Computed values

La2GaSn (space group Amm2, No. 38) was studied in r2SCAN meta-GGA, where its CIELAB lightness L* equals 75, its CIELAB red-green coordinate a* equals -1, its colour coordinate b* equals -1 and its CIELAB chroma C* equals 1. InGaAl2O6 (space group Cm) was studied in DFT (PBEsol), where its electron effective mass equals 0.28 m₀. Within r2SCAN meta-GGA, CaRh4In8 (space group I4/mmm, No. 139) is found to have a mean Bader basin volume V_Bader of Ca of 14.4 Å³, a mean Bader basin volume V_Bader of Rh of 20.2 Å³ and a mean Bader basin volume V_Bader of In of 20.2 Å³. Within HSE06 hybrid DFT, Se 3d5/2 core electrons in Te2Se (space group R3m, No. 160) is found to have an electron binding energy with the valence band edge Ev taken as zero of 52.24 eV. Within r2SCAN meta-GGA, Mn3Fe (space group I4/mmm) is found to have an imaginary part of the interband dielectric function at 0.5 eV of 36, an imaginary part of the interband dielectric function at 0.75 eV of 39, an imaginary part of the interband dielectric function at 1 eV of 35, an imaginary part of the interband dielectric function at 1.25 eV of 32, an imaginary part of the interband dielectric function at 1.5 eV of 33 and an imaginary part of the interband dielectric function at 2 eV of 25. Within HSE06 hybrid DFT, substitutional In on the Si site at the C49-TiSi2(021)/Si(110) interface (impurity sheet density 1.19×10¹⁴ cm⁻²) (remark: a lone dopant may differ; an idealized interface; the same calculation in r2SCAN failed its lab check) is found to have a Schottky barrier height for electrons of 0.44 eV and a Schottky barrier height for holes of 0.71 eV. zinc-blende AlP (space group F-43m) was studied in r2SCAN+rVV10, where its heat of formation equals -0.73 eV atom⁻¹. Experiment gives it a formation enthalpy of -39.8 kcal/mol (298 K). Ag2CoF5 (space group Pbam, No. 55) was studied in r2SCAN+U+rVV10, where its worst-axis resistivity scaling figure of merit ρ0 × λ equals 153 ×10⁻¹⁶ Ω m² and its charge-current spin polarization Pj equals -100 %. Sc6Zn5Al (space group Cmmm) was studied in r2SCAN meta-GGA, where its bulk elastic modulus equals 82 GPa. Within r2SCAN+rVV10, the cubic Cu3Au (100)/tetragonal silver pertechnetate (001) interface is found to have a minimum interfacial distance of 1.90 Å and a dipole potential step across the interface of -0.974 eV. AuIrS2 (space group R-3m, No. 166) was studied in DFT-LDA, where its frequency of the lowest Γ-point optical mode (negative values denote imaginary frequencies) equals 72.67 cm-1. CaPbTi2O6 (space group Pmm2) was studied in r2SCAN meta-GGA, where its V/N equals 13.0 A^3/atom. RbCaBiCl6 (space group P-31c, No. 163) was studied in r2SCAN+rVV10, where its heat of formation equals -2.01 eV atom⁻¹. K2AuP (space group Cmcm, No. 63) was studied in r2SCAN+rVV10, where its V/N equals 27.2 A^3/atom. In experiments on it, the volume is 27.90 Å³/atom (diffraction). C8H26Al2N4 (space group P-1) (at 4.5 GPa) was studied in SevenNet-0+D3(BJ) (machine-learned potential), where its V/N equals 6.7 A^3/atom. P63/mmc Ti2AlC(0001) on F-43m CdSe(110) was studied in r2SCAN+rVV10 (remark: this method failed a lab check: work of separation), where its interface separation energy equals 2.68 J/m^2.